| Formula | Space group | System | measured | Method | Remark | Result |
|---|---|---|---|---|---|---|
| Sc2B2O4SeS | Cm | on the lattice of Y2B2O4SeS | - | r2SCAN+D3(BJ) | - | average high-frequency dielectric constant 4.361; static refractive index n(0) averaged over directions 2.088 |
| rhombohedral Sr₂AsI | R3̄m | - | - | GGA-PBEsol | - | average high-frequency dielectric constant 6.228; static refractive index n(0) averaged over directions 2.496 |
| B2NP | P-4m2 | - | - | GGA-PBEsol | doubtful | average high-frequency dielectric constant 8.465; average lattice thermal conductivity at 300 K 96.39 W/(m K); κph(300 K) perpendicular to the c axis 105.1 W/(m K); κL,c(300 K) 79.02 W/(m K); lattice thermal conductivity (κxx + κyy + κzz)/3 at 300 K with one isotope per element 102.1 W/(m K); static refractive index n(0) averaged over directions 2.909 |
| In2BrCl | Pmmn | 2 + 2 superlattice | - | GGA-PBEsol | doubtful | average high-frequency dielectric constant 6.832; static refractive index n(0) averaged over directions 2.614 |
| Sc2O3 | P-421c | - | Sc2O3 (Ia-3): electronic permittivity = 3.96 (square of refractive index), refractive index = 1.9943 (single crystal, at 589.3 nm, small-prism refractometry) | GGA-PBEsol | - | average high-frequency dielectric constant 4.036; static refractive index n(0) averaged over directions 2.009; refractive index difference ne − no -0.001 |
| Ag4Cl3Br | Pm-3m | - | - | GGA-PBEsol | - | average high-frequency dielectric constant 5.759; static refractive index n(0) averaged over directions 2.400; refractive index difference ne − no 0.000 |
| monoclinic Ca₅B₃O₉F | Cm | under an applied pressure of 8 GPa | - | EV93 | - | average high-frequency dielectric constant 2.890; static refractive index n(0) averaged over directions 1.700 |
| ZnWO4 | P2/c | +2.4% uniaxial strain along [001] | unstrained ZnWO4 (P2/c): refractive index = 2.19 (single crystal, at 633 nm) | r2SCAN+D3(BJ) | - | average high-frequency dielectric constant 4.928; static refractive index n(0) averaged over directions 2.220 |
| trigonal K₄SeSO₆ | P3m1 | (0001)-plane biaxial strain: -3% | - | BLYP | - | average high-frequency dielectric constant 2.554; static refractive index n(0) averaged over directions 1.598; refractive index difference ne − no -0.042 |
| hexagonal TiSiC₂ | P6₃mc | strained +3.6% in shear between [0001] and [112̄0] | - | GGA-PBEsol | doubtful | average high-frequency dielectric constant 15.15; static refractive index n(0) averaged over directions 3.892 |
| orthorhombic TaBa₂NO₃ | Cmcm | - | - | GGA-PBEsol | doubtful | average high-frequency dielectric constant 6.038; static refractive index n(0) averaged over directions 2.457 |
| monoclinic BiSbTi₄O₁₁ | Cm | - | - | GGA-PBEsol | - | average high-frequency dielectric constant 6.842; static refractive index n(0) averaged over directions 2.616 |
| tetragonal MoBaSe₄ | I4₁/a | - | - | GGA-PBEsol | doubtful | average high-frequency dielectric constant 9.648; static refractive index n(0) averaged over directions 3.106 |
| cubic Cd₃BeTe₄ | P4̄3m | - | - | GGA-PBEsol | doubtful | average high-frequency dielectric constant 8.569; static refractive index n(0) averaged over directions 2.927 |
| delafossite silver aluminum oxide | R3̄m | - | - | r2SCAN+D3(BJ) | - | average high-frequency dielectric constant 5.323; static refractive index n(0) averaged over directions 2.307 |
| tetragonal Al₂GaP₂Sb | I4̄m2 | - | - | HLE16 | - | average high-frequency dielectric constant 8.457; static refractive index n(0) averaged over directions 2.908 |
| rhombohedral InNaSe₂ | R3̄m | - | - | GGA-PBEsol | doubtful | average high-frequency dielectric constant 7.552; static refractive index n(0) averaged over directions 2.748 |
| triclinic ordered KSbS₀.₅Se₁.₅ | P1 | - | - | GGA-PBEsol | doubtful | average high-frequency dielectric constant 6.829; static refractive index n(0) averaged over directions 2.613 |
| rhombohedral PbCaAgLiBr₆ | R3 | - | - | r²SCAN | - | average high-frequency dielectric constant 3.850; static refractive index n(0) averaged over directions 1.962; refractive index difference ne − no -0.013 |